First-principles data

Experiment gives Lu2O7Si2 (C2/m) a refractive index of 1.74 (Ce-doped). Within HSE06+BSE, C-type Lu2O7Si2 (+1.12% shear deformation between [001] and [010]) (remark: doubtful) is found to have a ground-state direct-exciton binding energy of 1.012 eV, a lowest bright exciton energy of 5.494 eV and a n_BSE(589 nm) of 1.844.
Al2Mg2S2Se3 [P-3m1] was studied in r2SCAN+rVV10, where its rms vibrational amplitude of sulfur in the c direction at 298 K equals 0.099 angstrom and its rms thermal displacement of S atoms normal to the c axis at 298 K equals 0.106 angstrom.
Within r²SCAN, RhY2Zn [P4/mmm] is found to have an imaginary part of the interband dielectric function at 3 eV of 8.5 and an imaginary part of the interband dielectric function at 5 eV of 11.
Within r²SCAN, WRhZn [P4/nmm] is found to have an optical dielectric constant (real part, 633 nm) of 1.6 and an imaginary permittivity ε″ at 633 nm of 40.
Within r2SCAN+U, K2ZrV2O8 [P-3] is found to have a bulk elastic modulus of 35 GPa.
Within r²SCAN, TiIr2 [Cmmm] is found to have a Ti 3d orbital occupancy per atom of 2.8, an occupied Ti 3d band center relative to the Fermi level of -2.50 eV, an Ir 5d orbital occupancy per atom of 7.9 and an occupied Ir 5d band center relative to the Fermi level of -3.28 eV.
Experimentally, SZn (β, F-43m) has a band gap of 3.54 eV (300 K). Within r²SCAN, rock-salt SZn [Fm-3m] (remark: doubtful: the gap is so narrow that the bands may be crossed or inverted) is found to have a calculated E_gap of 0.13 eV.
Within r²SCAN, RuAs3O9 [P-1] is found to have a B/G ratio of 0.97, a P-wave velocity VP of 3.62 km s⁻¹, a sound velocity vT (shear mode) of 2.39 km s⁻¹, an average acoustic velocity of 2.62 km s⁻¹, a T_Debye of 310 K and a κL,min of 0.74 W m-1 K-1.
Within r2SCAN, from the Fermi surface, Al3Ir [P63/mmc] is found to have an average plasma frequency of 3.45 eV.
Within r²SCAN, Hf3O12Y4 [P-1] is found to have a formation energy from the elements of -3.87 eV atom⁻¹.
In the lab, RuGe (P213) shows a band gap of 0.15 eV (B20 cubic, ceramic, electrical resistivity). Within PBE+D3, B20 RuGe [P213] is found to have a calculated E_gap of 0.14 eV.
CsCl-type MgRh was studied in r²SCAN, where its room-temperature resistivity equals 4.4 uOhm cm.
Within r²SCAN, AlGaY4Zn2 [R-3m] is found to have an Y 4d orbital occupancy per atom of 2.3, an occupied Y 4d band center relative to the Fermi level of -1.88 eV, a Zn 3d orbital occupancy per atom of 9.9, an occupied Zn 3d band center relative to the Fermi level of -7.29 eV, a Ga 4s orbital occupancy per atom of 1.2 and an occupied Ga 4s band center relative to the Fermi level of -6.34 eV.
Within r²SCAN, KH2PO3S [Cm] (at 300 K) is found to have a 50% quantile of the κL-weighted phonon frequency distribution for a 100 nm grain size of 67 cm-1 and a 90% quantile of the κL-weighted phonon frequency distribution for a 100 nm grain size of 335 cm-1.
Interstitial copper in BaS3Sn2 [P21/m] was studied in r2SCAN+rVV10, against HSE06's band edges, where its donor ionisation energy (EC − ED) equals 0.55 eV, its acceptor ionization energy equals 1.34 eV and its ionization energy of the deepest defect level, measured from the nearer band edge equals 0.55 eV.
Y5P4Te [Immm] was studied in r²SCAN, where its free-carrier plasma frequency equals 3.20 eV, its root-mean-square Fermi velocity equals 7.17 ×10⁵ m/s, its ρλ equals 35.6 ×10⁻¹⁶ Ω m², its ωp,min equals 2.51 eV, its largest principal plasma frequency equals 3.61 eV and its ρ0λ along the best axis equals 28.8 ×10⁻¹⁶ Ω m².
Within r²SCAN, Cs2SiZn [Cmcm] is found to have a calculated E_gap of 0.79 eV.
Within r²SCAN, AgCaCu10 [Pmmm] is found to have a Ca 3d contribution to N(EF) in states per eV per Ca atom of 0.26, a Cu 3d contribution to N(EF) in states per eV per Cu atom of 0.088 and an Ag 4d contribution to N(EF) in states per eV per Ag atom of 0.025.
a Nb2C(201)/BaSnF6(11-20) stack was studied in r2SCAN+rVV10, where its minimum atom–atom distance between film and substrate equals 2.00 angstrom and its interface dipole Δ equals 0.0823 eV.
a TiN(100)/ScNiBi(110) stack was studied in r2SCAN+rVV10, where its minimum atom–atom distance between film and substrate equals 2.32 angstrom and its interface dipole Δ equals -1.12 eV.
Sr2PbV2O8 [R3m] was studied in r²SCAN, where its me* in the ab plane equals 2.2 mₑ and its c-axis electron effective mass equals 1.7 mₑ.
Within r²SCAN, PSc5Se5 [C2/m] is found to have an imaginary part of the interband dielectric function at 0.5 eV of 2.2, an imaginary part of the interband dielectric function at 0.75 eV of 7.8, an imaginary part of the interband dielectric function at 1 eV of 8.7, an imaginary part of the interband dielectric function at 1.25 eV of 3.8, an imaginary part of the interband dielectric function at 1.5 eV of 2.3 and an imaginary part of the interband dielectric function at 2 eV of 2.3.
Within r²SCAN, Hf6S3Si7Zr2 [Cmcm] is found to have a net spin moment of 0.00 μB/atom.
MoTa4V [P4/mmm] was studied in r2SCAN+SOC (remark: doubtful: it includes the strain energy of another functional's geometry), where its formation energy from the elements equals -0.07 eV atom⁻¹.